Computed values

compound  symmetry  case  method  result  expt.
Mn5GeSi2  Amm2  -  r²SCAN+SOC  magnetic anisotropy energy density 0.31 MJ/m³; anisotropy energy E_ani 0.040 meV per magnetic atom; magnetic anisotropy field HK 0.48 T; magnetic hardness parameter 0.39; upper limit of the energy product 427 kJ/m³; spin contribution to the magnetization 1.60 T  -
MgGeO3  R3c  -  HSEsol  theoretical minimum direct band gap 5.03 eV; volumetric mass density 5.22 g/cm³; energy above the convex hull of competing phases 69 meV atom⁻¹  MgGeO3 (Pbca): optical gap = 5.68 eV (polycrystal, 295 K, diffuse reflectance); MgGeO3 (ilmenite, R-3): density = 4.97 g/cm³
GaNiSc4  C2/c  -  r2SCAN  number of electrons in occupied 3d states per Sc atom 1.8; mean energy of the filled scandium 3d states measured from the Fermi level -1.37 eV; number of electrons in occupied 3d states per Ni atom 8.8; mean energy of the filled nickel 3d states measured from the Fermi level -2.48 eV; number of electrons in occupied 4s states per Ga atom 1.3; mean energy of the filled gallium 4s states measured from the Fermi level -6.36 eV  -
Sr3Al2Ge2  Immm  -  r2SCAN  incompressibility 44 GPa  -
CoP2 (100) surface  P2_1/c  outermost layer P, subsurface Co  r2SCAN  outward displacement of the outermost P atoms relative to the slab centre -0.23 Å  -
P63/mmc Zr2InN(0001) on Pbcm CaNb2O4(010)  -  -  r²SCAN+rVV10  smallest cross-interface atomic separation 3.62 Å; dipole potential step across the interface 2.18 eV  -
CrCoRbF6  C2/m  -  r²SCAN+U  maximum local magnetic moment 2.63 Bohr magnetons; magnetization 0.00 T; lowest energy among non-FM spin configurations, referenced to FM -7 meV per magnetic atom  -
monoclinic Ca3V2O8(201) deposited on tetragonal CuInS2(103)  -  -  r²SCAN+rVV10  work of interfacial separation 1.12 J m-2; smallest cross-interface atomic separation 2.17 Å; dipole potential step across the interface -1.13 eV  -
AgBaTeF  P4/nmm  Te vacancy (VTe)  the study of a defect in DD-RSH-CAM (with r²SCAN+rVV10's lattice and size correction)  depth of the defect donor level below the conduction band edge (DD-RSH-CAM functional) 2.27 eV; defect acceptor ionization energy EA − EV from DD-RSH-CAM 2.70 eV; min(ET − EV, EC − ET) for the deepest defect level in DD-RSH-CAM 0.80 eV  -
Zr5PbC3Ge3  P3m1  -  PET-MAD-S 1.6 (machine-learned potential)  formation energy per atom -0.11 eV per atom  -
NaBiI4O12  Cc  -  r²SCAN+rVV10  shortest I–O bond length 1.80 Å; shortest Na–O bond length 2.31 Å; shortest Bi–O bond length 2.32 Å  -
AlGaIn2S4  I-4  -  PBEsol  electron band mass 0.34 m0  -
RhY2Ge  P2_1/m  -  r2SCAN  bare conduction-electron plasma energy Ep 2.68 eV; lowest of the three principal unscreened plasma energies 2.21 eV; position of the lowest plasmon resonance 14.34 eV; LSPR quality factor −ε′/ε″ (λ = 633 nm) 0.08; solar absorptivity of the opaque material 44 %; daylight transmission at 10 nm thickness 30 %  -
α-VTeO4  -  -  r²SCAN+U+rVV10  V-site Vzz 8.58 ×10²¹ V/m²; quadrupole asymmetry parameter for vanadium 0.15; magnitude of CQ(V) 10.8 MHz; highest NQR transition frequency for V 2.31 MHz; Te-site Vzz -50.9 ×10²¹ V/m²; quadrupole asymmetry parameter for tellurium 0.35  -
Au2TaTi5  P-4m2  -  PBEsol  frequency of the lowest Γ-point optical mode (negative values denote imaginary frequencies) 101.0 cm-1; phonon-limited in-plane resistivity ρab at 300 K 24.39 micro-ohm cm; c-axis electron-phonon resistivity at 300 K 38.16 micro-ohm cm; λe-ph 0.266; electron MFP at 300 K 5.628 nm  -
MgAlO(PO4)  P21/c  -  r2SCAN  E_hull 0.0 meV atom⁻¹; atomization energy per atom 5.81 eV per atom; volumetric mass density 2.72 g/cm³  MgAlO(PO4) (α, monoclinic): density = 2.708 g/cm³ (298 K, calculated from X-ray cell)